Task: estimate the r2SCAN+U result for orthorhombic MnUO$_{4}$ (#74).
Answer: EFG V$_{zz}$ (Mn) -4.44 ×10²¹ V/m², EFG asymmetry parameter η at the Mn site 0.77, magnitude of e²qQ/h at the Mn site 35.4 MHz and max. NQR freq. (Mn) 9.73 MHz

Q: What does HSE06 + spin-orbit coupling give for the Ga$_{0.9375}$In$_{0.0625}$As/In$_{0.3125}$Ga$_{0.6875}$As$_{0.9375}$P$_{0.0625}$ interface on a (001) In$_{0.4375}$Ga$_{0.5625}$P substrate?
A: The CBM of In0.3125Ga0.6875As0.9375P0.0625 relative to Ga0.9375In0.0625As is -0.179 eV, the VBM of Ga0.9375In0.0625As relative to In0.3125Ga0.6875As0.9375P0.0625 is -0.0718 eV, the calculated band gap of Ga0.9375In0.0625As is 1.21 eV and the calculated band gap of In$_{0.3125}$Ga$_{0.6875}$As$_{0.9375}$P$_{0.0625}$ is 0.956 eV.

Task: estimate the r2SCAN+rVV10 with HSE06 band edges result for an oxygen vacancy in monoclinic C$_{7}$H$_{7}$LiO$_{4}$ (#14) (4e (0.24, 0.05, 0.25), μ$_{i}$ from equilibrium with the host's decomposition phases).
Answer: charge-state 0 formation energy (E$_{F}$ at the VB maximum) -0.04 eV

Q: What does r2SCAN+rVV10 with HSE06 band edges give for a silicon atom occupying a gallium lattice site in tetragonal BaGaAlTe$_{4}$ (#125) (at the allowed chemical potentials that minimize its formation energy)?
A: The defect formation energy E^f for a mid-gap Fermi level is 0.14 eV.

Q: What does HSE06 give for ilmenite-type ZnGeO$_{3}$ (+1.2% biaxial strain parallel to (0001))?
A: The calculated E$_{g}$ is 4.21 eV.

Q: What does r2SCAN+rVV10 give for orthorhombic Cs$_{2}$KHgCl$_{5}$ (#36)?
A: The average QTAIM charge of Cs is 0.86 e, the average QTAIM charge of K is 0.85 e, the average QTAIM charge of Hg is 0.91 e and the average QTAIM charge of Cl is -0.70 e.

Q: What does r2SCAN give for orthorhombic Hf$_{3}$Pd$_{4}$P$_{3}$ (#62)?
A: The calculated E$_{g}$ is 0.00 eV.

Task: estimate the HSE06 result for CuInS$_{2}$ (101) on CuAlSe$_{2}$ (101), coincidence cell 3 (remark: this method missed its lab check).
Answer: VBM of CuInS$_{2}$ relative to CuAlSe$_{2}$ 0.38 eV and CBM of CuInS$_{2}$ relative to CuAlSe$_{2}$ -0.73 eV

Task: estimate the r2SCAN result for LaRu2Sn2B (P4/mmm).
Answer: La-5d N(E$_{F}$) per eV per La atom 0.70, La-4f N(E$_{F}$) per eV per La atom 0.086, Ru-4d N(E$_{F}$) per eV per Ru atom 0.41, Sn-5s N(E$_{F}$) per eV per Sn atom 0.014, Sn-5p N(E$_{F}$) per eV per Sn atom 0.21 and B-2p N(E$_{F}$) per eV per B atom 0.073

Task: estimate the r2SCAN + spin-orbit coupling result for monoclinic InSbS$_{4}$ (#10) (remark: The undoped crystal's own electrons and holes change the coefficient by 10 μV/K or more up to 10¹⁸ per cm³ at 600 K and up to 10¹⁹ at 900 K, and the second set's often at heavier doping and lower temperature too. Those values, of which some even have their sign reversed, hang on the gap, and on giving electrons and holes the same relaxation time. r2SCAN usually makes a gap too narrow. HSE06 gives these bands a gap of 1.13 eV).
Answer: undoped electrical conductivity over relaxation time at 300 K 3.1e-05 ×10¹⁸ per Ω m s, undoped electrical conductivity over relaxation time at 600 K 0.025 ×10¹⁸ per Ω m s and undoped electrical conductivity over relaxation time at 900 K 0.30 ×10¹⁸ per Ω m s

Q: What does r2SCAN give for tetragonal Ca$_{2}$NiO$_{4}$ (#139)?
A: The average Ni spin magnetic moment within the atomic sphere is 0.31 Bohr magnetons.

Q: What does PET-MAD-S 1.6 (machine-learned potential) give for rhombohedral SbB$_{4}$P$_{5}$ (#160)?
A: The V/N is 14.3 A^3/atom.

Q: What does r2SCAN+D3 give for orthorhombic NdFeO$_{3}$?
A: The lattice parameter a is 5.597 Å, the unit-cell edge length b is 7.744 Å and the c-axis length is 5.433 Å.
In experiments on it, a = 5.584, b = 7.764, c = 5.453 Å (powder XRD, on the paper's own axes).

Q: What does r2SCAN+rVV10 with HSE06 band edges give for Fe on Zn's site in Hg3ZnS4 (P-43m)?
A: The no. of unpaired e⁻ (charge +1) is 5 and the no. of unpaired e⁻ (charge 0) is 4.

Q: What does r2SCAN give for monoclinic La$_{3}$AuAl$_{3}$ (#12)?
A: The bare Drude plasma energy is 1.98 eV, the smallest principal Drude plasma energy ħω_p is 1.73 eV, the lowest plasmon frequency is 12.13 eV, the localized surface plasmon resonance quality factor −ε$_{1}$/ε$_{2}$ at 633 nm is 0.04, the percentage of solar radiation absorbed by an opaque slab is 43 % and the visible light transmission (VLT) through a 10 nm film is 23 %.

Q: What does r2SCAN give for Zr2NiRuBi2 (I-42d) (at 600 K)?
A: The median phonon mean free path for heat conduction is 34 nm, the median group velocity v$_{g}$ of the heat carriers is 2.3 km s⁻¹ and the median relaxation time of heat-carrying phonons is 14 ps.

Task: estimate the r2SCAN result for trigonal TlGaMo$_{2}$O$_{8}$ (#164).
Answer: mean Bader basin volume V$_{Bader}$ of Tl 28.1 Å^3, mean Bader basin volume V$_{Bader}$ of Ga 6.7 Å^3, mean Bader basin volume V$_{Bader}$ of Mo 11.5 Å^3 and mean Bader basin volume V$_{Bader}$ of O 17.2 Å^3

Task: estimate the r2SCAN result for hexagonal NbNi$_{6}$Ga (#187).
Answer: density of states at the Fermi level 0.44 per eV per atom

Q: What does r2SCAN+rVV10 give for orthorhombic PbBrCl (#62)?
A: The vib. free energy (50 K) is 17 meV per atom, the vib. free energy (100 K) is 8 meV per atom, the vib. free energy (200 K) is -24 meV per atom, the vib. free energy (298 K) is -68 meV per atom, the vib. free energy (600 K) is -247 meV per atom and the vib. free energy (1000 K) is -545 meV per atom.

Q: What does r2SCAN give for monoclinic PdCu$_{2}$Ga$_{2}$ (#12)?
A: The elastic constant C$_{44}$ is 84.0 GPa, the elastic constant C$_{55}$ is 48.7 GPa, the elastic constant C$_{66}$ is 77.9 GPa, the elastic constant C$_{15}$ is 1.8 GPa, the elastic constant C$_{25}$ is 10.4 GPa and the elastic constant C$_{35}$ is -24.4 GPa.

Task: estimate the r2SCAN+U result for the (10-10) surface of SrMgCoF6 (P-31c) (ending in Co (out of MgCo) over half a plane of F, half a plane of F, Mg (out of MgCo) and Sr2F4).
Answer: local magnetic moment of the topmost Co atoms 2.50 Bohr magnetons

Q: What does r2SCAN give for rhombohedral Hf$_{5}$CN$_{4}$ (#166)?
A: The calculated E$_{g}$ is 0.00 eV.

Task: estimate the r2SCAN result for orthorhombic Zr$_{2}$Ni$_{2}$H$_{5}$ (#38).
Answer: calculated E$_{g}$ 0.00 eV

Q: What does r2SCAN+rVV10 give for the (0001) surface of Ba2Zn2Bi2O (P63/mmc) (ending in BaO over Zn)?
A: The work function φ is 1.61 eV.